Sc8Co2Ru (space group C2/m) by r2SCAN -> energy above hull 116 meV/atom, cohesive energy 4.49 eV/atom, states at Fermi level 0.88 per eV per atom, unenhanced Sommerfeld coefficient 22.7 mJ/(mol K²), density 4.36 g/cm³
LiFePt6 (space group Fm-3m) by r2SCAN -> energy above hull 0.0 meV/atom, cohesive energy 5.43 eV/atom, states at Fermi level 0.66 per eV per atom, unenhanced Sommerfeld coefficient 12.48 mJ/(mol K²), density 17.72 g/cm³, formation energy with spin-orbit coupling -0.367 eV/atom
MnPt4 (space group I4/m) by r2SCAN -> energy above hull 68 meV/atom, cohesive energy 5.54 eV/atom, states at Fermi level 1.09 per eV per atom, unenhanced Sommerfeld coefficient 12.85 mJ/(mol K²), density 18.35 g/cm³, formation energy with spin-orbit coupling -0.341 eV/atom
Ag5GaAl2 (space group Pbam) by r2SCAN -> energy above hull 59 meV/atom, cohesive energy 3.04 eV/atom, states at Fermi level 0.27 per eV per atom, unenhanced Sommerfeld coefficient 5.12 mJ/(mol K²), density 8.32 g/cm³
Pd5AlI2 (space group I4/mmm) by r2SCAN+rVV10 -> energy above hull 6 meV/atom, cohesive energy 4.04 eV/atom, states at Fermi level 0.33 per eV per atom, unenhanced Sommerfeld coefficient 6.16 mJ/(mol K²), density 8.33 g/cm³, formation energy with spin-orbit coupling -0.422 eV/atom [experimental value: density 8.405 g/cm³ (single crystal, X-ray density, X-ray diffraction)]
TiRhAuZn (space group P4mm) by r2SCAN -> energy above hull 85 meV/atom, cohesive energy 4.30 eV/atom, states at Fermi level 0.59 per eV per atom, unenhanced Sommerfeld coefficient 5.52 mJ/(mol K²), density 11.31 g/cm³, formation energy with spin-orbit coupling -0.550 eV/atom
RuRh9Pt2 (space group P4/mmm) by r2SCAN -> energy above hull 7 meV/atom, cohesive energy 5.57 eV/atom, states at Fermi level 1.25 per eV per atom, unenhanced Sommerfeld coefficient 35.4 mJ/(mol K²), density 14.06 g/cm³, formation energy with spin-orbit coupling -0.019 eV/atom
Sr2NiCu (space group P63/mmc) by r2SCAN+rVV10 -> energy above hull 22 meV/atom, cohesive energy 3.25 eV/atom, states at Fermi level 0.79 per eV per atom, unenhanced Sommerfeld coefficient 7.48 mJ/(mol K²), density 4.21 g/cm³
AgInSbS4 (space group Imma) by r2SCAN -> energy above hull 38 meV/atom, cohesive energy 3.20 eV/atom, states at Fermi level 0.41 per eV per atom, unenhanced Sommerfeld coefficient 6.79 mJ/(mol K²), density 4.83 g/cm³, formation energy with spin-orbit coupling -0.395 eV/atom
Ca2InN (space group R-3m) by r2SCAN -> energy above hull 58 meV/atom, cohesive energy 3.62 eV/atom, states at Fermi level 0.28 per eV per atom, unenhanced Sommerfeld coefficient 2.64 mJ/(mol K²), density 3.79 g/cm³ [experimental value: Ca2InN (Cmcm): Sommerfeld coefficient 4.24 mJ/(mol K²) (below 1.2 K, from the heat capacity, on a polycrystal); Ca2InN (orthorhombic): density 3.915 g/cm³ (single crystal, 160 K, X-ray density from lattice parameters)]
YMg2Pt (space group Cmcm) by r2SCAN -> energy above hull 9 meV/atom, cohesive energy 4.06 eV/atom, states at Fermi level 0.52 per eV per atom, unenhanced Sommerfeld coefficient 4.92 mJ/(mol K²), density 6.34 g/cm³, formation energy with spin-orbit coupling -0.742 eV/atom
Pd6CuGa2 (space group P42/mnm) by r2SCAN -> energy above hull 11 meV/atom, cohesive energy 4.27 eV/atom, states at Fermi level 0.40 per eV per atom, unenhanced Sommerfeld coefficient 8.37 mJ/(mol K²), density 10.9 g/cm³
Sc2NiSi (space group P21/m) by r2SCAN -> energy above hull 33 meV/atom, cohesive energy 5.05 eV/atom, states at Fermi level 0.19 per eV per atom, unenhanced Sommerfeld coefficient 1.84 mJ/(mol K²), density 4.19 g/cm³
RbLi4Ag3Cl12 (space group Im-3) by r2SCAN -> energy above hull 24 meV/atom, cohesive energy 2.86 eV/atom, states at Fermi level 0.74 per eV per atom, unenhanced Sommerfeld coefficient 35.0 mJ/(mol K²), density 3.31 g/cm³
Ca2Pt4Sn3Sb (space group P-4m2) by r2SCAN -> energy above hull 98 meV/atom, cohesive energy 4.69 eV/atom, states at Fermi level 0.41 per eV per atom, unenhanced Sommerfeld coefficient 9.6 mJ/(mol K²), density 9.85 g/cm³, formation energy with spin-orbit coupling -0.741 eV/atom
La4Ir3 (space group C2/m) by r2SCAN -> energy above hull 19 meV/atom, cohesive energy 6.04 eV/atom, states at Fermi level 0.62 per eV per atom, unenhanced Sommerfeld coefficient 10.29 mJ/(mol K²), density 9.36 g/cm³, formation energy with spin-orbit coupling -0.703 eV/atom